Calculated properties

At the HSE level, monoclinic Na2Pt(SeO3)2 (space group C2/m, #12) shows a calculated direct band gap of 3.47 eV, a calculated E_gap with SO coupling of 3.34 eV and a calculated lowest direct bandgap including spin-orbit interaction of 3.36 eV.
According to HSE, trigonal BaGeReO6 (space group P312, #149) has a calculated direct band gap of 2.17 eV.
According to HSE, monoclinic RbNaAgBi (space group P21/m, #11) has a calculated direct band gap of 1.38 eV, a calculated E_gap with SO coupling of 0.72 eV and a calculated lowest direct bandgap including spin-orbit interaction of 0.94 eV.
According to r²SCAN, breyite (monocalcium silicate) has a calculated direct band gap of 5.55 eV.
According to HSE, triclinic La2Ti3O9 (space group P-1, #2) has a calculated direct band gap of 4.25 eV and a calculated E_gap with SO coupling of 4.24 eV.
At the HSE level, the random-alloy phase of PdSe1−xSx (x = 0.25) (space group P42/m, #84) shows a calculated direct band gap of 0.80 eV.
According to HSE, rhombohedral Tl2S (dithallium sulfide) (space group R3, #146) has a calculated direct band gap of 1.50 eV, a calculated E_gap with SO coupling of 1.22 eV and a calculated lowest direct bandgap including spin-orbit interaction of 1.34 eV. As measured, it has a band gap of 1.12 eV (anti-CdI2-type superstructure, optical absorption).
At the r²SCAN level, orthorhombic MgTa2O6 (magnesium ditantalate) (space group Pbcn, #60) shows a calculated direct band gap of 4.76 eV and a calculated E_gap with SO coupling of 4.65 eV. In the lab, MgTa2O6 (P42/mnm) shows an optical gap of 4.28 eV (at an unstated temperature, from the absorption edge in transmission, on a single crystal).
At the HSE level, orthorhombic Ba3Te2S (space group Immm, #71) shows a calculated direct band gap of 2.59 eV, a calculated E_gap with SO coupling of 2.08 eV and a calculated lowest direct bandgap including spin-orbit interaction of 2.47 eV.
According to r2SCAN+U, InVBr2F (space group P4/mmm) has a calculated direct band gap of 1.30 eV.
According to HSE, monoclinic Pa2SCl8 (space group C2/m, #12) has a calculated direct band gap of 2.66 eV, a calculated E_gap with SO coupling of 2.45 eV and a calculated lowest direct bandgap including spin-orbit interaction of 2.47 eV.
According to HSE, monoclinic HfSe3 (hafnium triselenide) (space group P21/m, #11) has a calculated direct band gap of 1.29 eV, a calculated E_gap with SO coupling of 0.81 eV and a calculated lowest direct bandgap including spin-orbit interaction of 1.22 eV. Experimentally, it has an optical gap of 1.02 eV (ZrSe3 type, diffuse reflectance spectroscopy).
At the r²SCAN level, orthorhombic BaSb2Te6Se4 (space group C2221, #20) (spin polarization neglected) shows a calculated direct band gap of 0.46 eV.
At the r²SCAN level, Fr2AsOF5 (space group I4mm) shows a calculated direct band gap of 4.08 eV, a calculated E_gap with SO coupling of 3.95 eV and a calculated lowest direct bandgap including spin-orbit interaction of 4.06 eV.
According to r²SCAN, SrPtSe2 (space group P21/c) has a calculated direct band gap of 0.44 eV.
At the HSE level, monoclinic C4H8Cl2CoO2 (space group C2/c, #15) shows a calculated direct band gap of 4.55 eV.